Formula  Space group  Case  experimental value  Theory  Remark  Result
potassium tetrabromopalladate(II) (K2PdBr4)  P4/mmm, tetragonal  -  optical gap 1.82 eV (single crystal, 8 K, optical absorption)  r²SCAN+rVV10  -  calculated band gap 1.34 eV
15R-silicon carbide  R3m, rhombohedral  interstitial H atom  -  r²SCAN with HSE06 band edges  -  transition level above valence band (+1/-1) 1.83 eV; transition level below conduction band (+1/-1) 1.03 eV
In4TeN3  Pm-3m, cubic  -  -  PET-OMAD-S (machine-learned potential)  -  bulk modulus 90 GPa
YPd2In5  Immm  -  -  r2SCAN meta-GGA  -  nearest neighbours (Pd–In) 2.67 Å; nearest neighbours (Y–Pd) 3.19 Å
NaLiCa2AsP  Pm, monoclinic  (2+2) SL  -  r2SCAN meta-GGA  -  mean electronic relative permittivity 5.647; long-wavelength refractive index (mean over directions) 2.376
CrMoRu6  P-6m2, hexagonal  under uniaxial strain of +2% in the [11-20] direction  -  HSE06 hybrid DFT  doubtful: the cell isn't fully relaxed  volume 13.4 Å³/atom
KH2ICl8  P-1  -  -  r²SCAN+rVV10  -  band centre from the valence band top (filled shells, Cl 3p) -1.70 eV
CsAtF2  R-3m, rhombohedral  -  -  r2SCAN meta-GGA  elastically unstable  density 4.66 g/cm³
Pt2GaSe3  P-3m1, trigonal  -  -  r²SCAN+rVV10  -  interband ε2 (0.5 eV) 37; interband ε2 (0.75 eV) 40; interband ε2 (1 eV) 39; interband ε2 (1.25 eV) 24; interband ε2 (1.5 eV) 24; interband ε2 (2 eV) 20
3R β-CuCNS  R3m  -  optical gap 3.6 eV (β, p-type, absorption edge at 345 nm, diffuse reflectance)  HSEsol  -  calculated band gap 3.36 eV
orthorhombic LaGaO3  Pnma  -  -  r²SCAN0  -  isotropic shear modulus 96.4 GPa; isotropic Young's modulus 248 GPa; isotropic Poisson's ratio 0.287; elastic constant C11 318 GPa; elastic constant C12 112 GPa; elastic constant C13 122 GPa
ZnMoTeO6  P21212  O vacancy, site 4c at 0.15 0.28 0.57  -  r²SCAN+rVV10 with HSE06 band edges  -  transition level above valence band (+2/+1) 3.02 eV; transition level below conduction band (+2/+1) 1.11 eV
Ta4W3Rh  Pmmm  -  -  r2SCAN meta-GGA  -  unscreened plasma energy of free electrons 5.06 eV; least unscreened plasma energy over polarisations 4.82 eV; lowest plasmon 23.43 eV; plasmonic quality −ε1/ε2 at 633 nm 0.25; sunlight absorbed by an opaque piece 36 %; daylight through a 10 nm film 18 %
LiNpSb2O8  Cmmm, orthorhombic  -  -  r²SCAN+U  -  sizes of spin moments (with spin-orbit coupling, Np) 1.69 μB
tetragonal WO3(001) grown on hexagonal GaN(11-20)  -  -  -  r²SCAN+rVV10 with HSE06 band edges  -  valence offset (film less substrate) -1.75 eV; conduction offset (film less substrate) -3.28 eV
MgBe2Se3  Cc, monoclinic  -  -  r²SCAN+rVV10  -  lattice thermal conductivity along a at 300 K by the Boltzmann equation in r2SCAN 20.25 W/(m K); lattice thermal conductivity along b at 300 K by the Boltzmann equation in r2SCAN 18.92 W/(m K); lattice thermal conductivity along c at 300 K by the Boltzmann equation in r2SCAN 19.62 W/(m K); free path beyond which half of the heat is carried at 300 K by the Boltzmann equation in r2SCAN 150.0 nm; mean lattice thermal conductivity with one isotope of each element at 300 K by the Boltzmann equation in r2SCAN 21.80 W/(m K); share of the heat-carrying phonons' scattering that is by four-phonon collisions at 300 K by the Boltzmann equation in r2SCAN 6.7 %